| Compound | Space group | System | Method | Result | experiment |
|---|---|---|---|---|---|
| Al₂BaSi₃O₄N₄ | Cmc2₁, orthorhombic | hole-type charge carriers | r2SCAN+SOC | peak thermoelectric power factor per relaxation time at 300 K 9.9 ×10¹⁰ W/(m K² s); peak thermoelectric power factor per relaxation time at 600 K 15 ×10¹⁰ W/(m K² s); peak thermoelectric power factor per relaxation time at 900 K 18 ×10¹⁰ W/(m K² s) | - |
| calcium copper oxide (CaCu₃O₄) | Pm-3n, cubic | (111)-oriented surface, terminated by a half-occupied layer of Ca, with Cu₃O₄ beneath | r²SCAN | outward relaxation of surface Ca atoms relative to the slab center -0.15 Å | - |
| KNbO3 | Pm-3m | - | B3LYP | K0 190 GPa | KNbO3 (Amm2): bulk modulus = 142 GPa (high-pressure X-ray diffraction) |
| Rb2Ni3NpS6 | Fmmm | - | r²SCAN | magnetic moment 0.25 Bohr magnetons per atom | - |
| chalcopyrite CdGeAs₂ | I-42d, tetragonal | - | vdW-DF-cx | polycrystalline shear modulus G 27.5 GPa; tensile modulus (isotropic) 71.5 GPa; isotropic Poisson's ratio 0.298; second-order elastic constant C11 86.2 GPa; second-order elastic constant C12 45.9 GPa; second-order elastic constant C13 47.7 GPa | shear modulus = 29.5 GPa, Young's modulus = 76.2 GPa, Poisson's ratio = 0.32, C11 = 98 GPa (single crystal), C12 = 60.5 GPa (single crystal), C13 = 59.7 GPa (tetragonal, single crystal, 298 K) |
| Be₂OCN₂ | P-4m2, tetragonal | - | HSE06 | calculated VBM–CBM gap 5.25 eV | - |
| lutetium tungsten oxide (Lu₂WO₆) | P2₁2₁2₁, orthorhombic | Mn_{W} | r2SCAN with HSE06 band edges | E_ZPL (electron capture, initial charge -1) 3.01 eV; relaxation energy for electron capture in charge state -1 1.05 eV; mean energy of the phonons coupled to electron capture by a center of charge -1 54 meV; lower bound to the Huang-Rhys S factor for electron capture at a centre in charge state -1 19.7; peak emission energy Eem for electron capture at charge -1 (if radiative) 1.96 eV | - |
| cadmium tin arsenide (CdSnAs₂) | P-4m2, tetragonal | - | r²SCAN | second-order elastic constant C44 33.48 GPa; ν_VRH 0.305; speed of sound (longitudinal, polycrystalline) 3.992 km s⁻¹; transverse acoustic velocity vT in polycrystalline form 2.116 km s⁻¹; Debye temperature from elastic wave velocities 230.8 K | CdSnAs2 (I-42d): transverse speed of sound = 2.06 km/s, Debye temperature = 234 K (from lattice thermal conductivity and specific heat near 4 K) |
| gadolinium copper arsenide (GdCuAs₂) | P4/nmm, tetragonal | - | r²SCAN | occupied As 4s band centre relative to EF -11.02 eV; n(As 4p) per atom summed over filled states 3.7; occupied As 4p band centre relative to EF -3.19 eV | - |
| film of CsH (100) on Ca₃SnO (100) | - | - | r2SCAN+rVV10 | W_sep 0.63 J m-2; shortest interatomic distance across the interface 2.30 Å; interfacial dipole energy -1.79 eV | - |
| PtZnIn intermetallic | P-62m, hexagonal | - | r²SCAN | Vzz(Zn) -3.20 ×10²¹ V/m²; (Vxx − Vyy)/Vzz at the Zn site 0.19; Zn quadrupolar coupling constant CQ (absolute value) 9.44 MHz; highest Zn NQR frequency 2.81 MHz; Vzz(In) 1.23 ×10²¹ V/m²; (Vxx − Vyy)/Vzz at the In site 0.89 | - |
| F-43m ZnSe(110) on Fm-3m Li2S(110), fit 2 | - | - | r2SCAN+rVV10 with HSE06 band edges | valence band lineup (film measured from the substrate) 0.925 eV; conduction band lineup (film measured from the substrate) -1.06 eV | - |